Compound, Symmetry, System, Theory, Result, experimental value
B2GaN2P, I-4m2, +3.6% equibiaxial strain in (001), GGA-PBEsol, volume 10.0 Å³ per atom, -
SbSnTe, P4/nmm, -, r²SCAN, magnetic moment 0.00 μB per atom, -
double perovskite IrLa2NaO6, -, -, r²SCAN, volume 13.4 Å³ per atom, volume = 13.35 Å³/atom (diffraction)
AcNiPb, P-6m2, -, r²SCAN, calculated band gap 0.00 eV, -
BrMgNZn, I2_12_12_1, -, "at 0 K, r2SCAN", largest clamped Pockels coefficient r 4.75 pm/V; clamped n³r in the best direction 41.1 pm/V; largest clamped n³r over the permittivity along the field 2.99 pm/V, -
TiBeGe, P63/mmc, -, r²SCAN, density 5.40 g/cm³; cohesive energy 4.58 eV/atom; states at Fermi level 0.22 per eV per atom, -
Rb9K28Cl37, P-4m2, -, r²SCAN, density 1.98 g/cm³; energy above competing phases 40 meV/atom; cohesive energy 3.26 eV/atom, -
AlBr3CaTe, P3m1, -, r2SCAN+D3, density 3.72 g/cm³; energy above competing phases 68 meV/atom, -